Formula  Space group  System  Theory  Remark  Result  measured
Y5InAl2  I4/mcm  -  DFT (r2SCAN)  -  elastic constant C11 111 GPa; elastic constant C12 28.0 GPa; elastic constant C13 42.5 GPa; elastic constant C33 68.1 GPa; elastic constant C44 46.9 GPa; elastic constant C66 41.5 GPa  -
Sr-Hf-Cu-Al compound SrHfCu4Al2  P-6m2  -  DFT (r2SCAN)  -  optical reflectivity R at 450 nm 48 %; optical reflectivity R at 550 nm 54 %; optical reflectivity R at 633 nm 49 %; optical reflectivity R at 650 nm 50 %  -
L10 CoPt  P4/mmm  -1% uniaxial strain along [001]  revTPSS  -  atomic volume 13.0 Å³ per atom  unstrained CoPt (P4/mmm): volume 13.34 Å³/atom (diffraction)
La-Cu-Au-In compound La3CuAu2In3  P-62m  -  DFT (r2SCAN)  -  Vzz(La) 2.24 ×10²¹ V/m²; EFG asymmetry parameter η at the La site 0.80; La quadrupolar coupling constant CQ (absolute value) 11.2 MHz; highest NQR transition frequency for La 2.23 MHz; Vzz(In) 5.78 ×10²¹ V/m²; EFG asymmetry parameter η at the In site 0.23  -
lithium protactinium fluoride (LiPaF6)  R-3  -  DFT (r2SCAN)  -  protactinium 6d occupation number per atom 1.3; centroid of the occupied Pa 6d PDOS (E_VBM = 0) -2.35 eV; protactinium 5f occupation number per atom 1.3; centroid of the occupied Pa 5f PDOS (E_VBM = 0) -1.42 eV; fluorine 2p occupation number per atom 5.4; centroid of the occupied F 2p PDOS (E_VBM = 0) -1.42 eV  -
Ba2LaAsO6  C2/m  -  SG4  doubtful  hole effective mass (harmonic mean over directions) 1.679 m₀  -
strontium cobalt oxide (Sr2Co2O5)  Cm  -  r2SCAN+U  -  elastic constant C46 0.3 GPa  -
La-Pt-In compound La4PtIn  F-43m  -  DFT (r2SCAN)  -  indium 5s occupation number per atom 1.2; indium 5s band centre (filled states only, Fermi level at zero) -5.36 eV; indium 5p occupation number per atom 2.1; indium 5p band centre (filled states only, Fermi level at zero) -1.73 eV  -
rubidium osmium bromide (RbOsBr6)  R-3m  -  hybrid DFT (HSE06)  -  calculated min. direct gap 1.42 eV  -
hafnium niobium zinc carbide (HfNbZnC)  P-3m1  -  optB88-vdW  -  density of states within about 0.2 eV of the Fermi energy 0.635 states/eV per atom  -
Sr2Zn3In4Ga  P-4m2  -  DFT (r2SCAN)  -  ε2^inter(3 eV) 16; ε2^inter(5 eV) 4.2  -
zirconium nickel zinc germanide (ZrNi4Zn2Ge)  P4/mmm  -  hybrid DFT (HSE06)  -  density of states within about 0.2 eV of the Fermi energy 0.259 states/eV per atom  -
B1 TiC  -  (100) facet  DFT-LDA  -  surface formation energy 2.07 J/m²  TiC (Fm-3m): mean surface energy 1.19 J/m² (polycrystal)
potassium niobium oxide (KNb3O8)  Cmcm  at a temperature of 600 K  DFT (r2SCAN)  -  percentage ratio of third-order to harmonic forces under classical thermal sampling 20; four-phonon percentage of the total scattering rate of heat-carrying phonons 18; wave-like tunneling share of κL in percent 34  -
chromium nitride (CrN2)  P-6m2  neutral nitrogen interstitial, 36-atom simulation cell, N-rich chemical potentials  DFT (PBEsol)  -  formation enthalpy 7.33 eV  -
platinum vanadium oxide (PtVO4)  I41md  at a temperature of 600 K  DFT (r2SCAN)  -  a-axis phonon thermal conductivity κph 8.5 W/m-K; κL along b 8.5 W/m-K; LTC along the c-axis 13 W/m-K  -